First-principles data

formula; space group; system; method; remark; result; experiment
ordered K0.75Na0.25H; Pm-3m, No. 221; -; GGA-PBEsol; -; atomic volume 20.2 Å³/atom; -
rock-salt RbBr; Fm-3m; at 1.5 GPa; GGA-PBE; doubtful; "linear CTE α_avg (300 K) 25.41 ppm/°C; Grüneisen γ(300 K) 1.381"; "RbBr (Fm-3m) at ambient pressure: Grüneisen parameter = 1.5 (298.15 K, thermodynamic); RbBr (NaCl structure, Fm-3m) at ambient pressure: linear thermal expansion coefficient = 36.9 10⁻⁶/K (300 K, X-ray)"
Sr2Hg2U3O12; P-3m1; -; HSE; -; calculated lowest direct bandgap 3.00 eV; -
Ca2Ni3F15; P1, No. 1; -; r2SCAN+U; -; "maximum magnetic moment on an individual atom 0.88 μB; μ_0M_s 0.05 T"; -
Ge2Se3; Cmc21; -; r2SCAN+rVV10; -; "lowest Γ-point optical vibrational wavenumber -62 cm-1; highest zone-centre phonon wavenumber with the longitudinal-optical (LO) correction 316 cm-1"; -
Ca3Hg4Po; R3m, No. 160; -; r²SCAN; -; formation enthalpy -0.76 eV per atom; -
Pa2VO6; C2/m, No. 12; -; r²SCAN; -; formation enthalpy -3.47 eV per atom; -
In2Al2BiAs3; P3m1, No. 156; -; optB86b-vdW; -; atomic volume 27.9 Å³/atom; -
Lu; P63/mmc, No. 194; -; GGA-PBEsol; -; "in-plane ρλ product 13.49 10⁻¹⁶ Ω m²; c-axis resistivity scaling figure of merit (ρ0λ) 5.811 10⁻¹⁶ Ω m²"; -
InBN2; P-4m2; +0.5% biaxial strain in the (001) plane; B3LYP; -; calculated minimum direct band gap 2.478 eV; -
Nb6InSn; Pm-3, No. 200; -; GGA-PBE; -; bulk modulus B 159 GPa; -
CuC4N3; C2/m, No. 12; -; r2SCAN+rVV10; -; "mass per unit volume 2.41 g/cm³; energy relative to competing phases 518 meV/atom; energy of cohesion 5.67 eV per atom"; -
Mg2VO3; C2/m; -; r2SCAN+U; -; "mass per unit volume 4.28 g/cm³; energy relative to competing phases 0 meV/atom"; -
RbKLaNbO5; P4/nmm; -; r²SCAN; -; net magnetization 0.00 μB/atom; -
GaP with 40% AlP, doped with 10^19.3 cm⁻³ Be, grown at 720 °C with anion share 0.5 and 10^−1 bar of hydrogen, annealed at 550 °C; -; -; VASP (PBEsol with hybrid band edges); -; "log10 of the p-type carrier density in 1/cm³ 17.42; base-10 logarithm of the compensating charge per cubic centimeter 18.83; μ − μ_sat 0.00299 eV"; -
LiCaBi; F-43m; -; GGA-PBE; -; net magnetization 0.00 μB/atom; -
SrMg5Sn3; Amm2; -; r²SCAN; -; atomic volume 25.5 Å³/atom; -
Rb2MnF6; Fm-3m, No. 225; -; r2SCAN+U; the magnetic order is undecided; "maximum magnetic moment on an individual atom 2.50 μB; μ_0M_s 0.23 T; energy change from FM to the most stable non-FM ordering 0.0 meV per magnetic atom"; -
UAu5; F-43m, No. 216; -; r²SCAN; -; "maximum magnetic moment on an individual atom 2.71 μB; absolute spin polarisation at the Fermi level 12 %"; -
LiNiCo3S4; P-42m; -; r²SCAN; -; formation enthalpy -0.55 eV per atom; -
ZrRhBi; F-43m, No. 216; -; r²SCAN; -; "mass per unit volume 10.18 g/cm³; energy relative to competing phases -235 meV/atom; energy of cohesion 5.31 eV per atom"; -
C; -; nanosheet; r2SCAN+D3(BJ); -; calculated E_LUMO − E_HOMO 0.000 eV; -
LaF3; P63/m, No. 176; -; r²SCAN; -; "mass per unit volume 4.93 g/cm³; energy of cohesion 6.10 eV per atom"; LaF3 (P-3c1): density = 5.94 g/cm³ (given as specific gravity), cohesive energy = 6.13 eV per atom (heats of formation)
Ti2NbTaN4; Cmmm, No. 65; -; r²SCAN; -; "mass per unit volume 8.713 g/cm³; average nearest-neighbour interatomic distance 2.150 Å; length of lattice vector a 6.122 Å; lattice constant b 8.647 Å; lattice parameter c 3.065 Å; average nearest-neighbor distance at the 6-coordinate Ta site 2.138 Å"; -
ZrRh2Zn; Fm-3m; -; r²SCAN; -; atomic volume 15.3 Å³/atom; -
CsLiAu2Cd; I-4m2, No. 119; -; r²SCAN; -; net magnetization 0.00 μB/atom; -
ScH3; Pm-3n; -; r²SCAN; -; net magnetization 0.00 μB/atom; -
zinc-blende AlP; F-43m; -; HSE06@PBE; -; calculated band gap 2.31 eV; band gap = 2.41 eV (zincblende, 300 K, indirect)
Na4NiTaO6; C2; -; r2SCAN+U; -; calculated lowest direct bandgap 1.13 eV; -
anatase HfO2; I41/amd, No. 141; neutral V(Hf), 30-atom cell; GGA-PBE; -; "net spin magnetization integrated over the cell 4 μB; largest local spin magnetic moment μ_spin 0.643 μB"; -
MgPuO2(OH)4·2H2O; P1, No. 1; -; r2SCAN+rVV10; -; energy relative to competing phases 37 meV/atom; -
Rb2TiSi3O9; P63/m; -; r²SCAN; -; formation enthalpy -2.97 eV per atom; -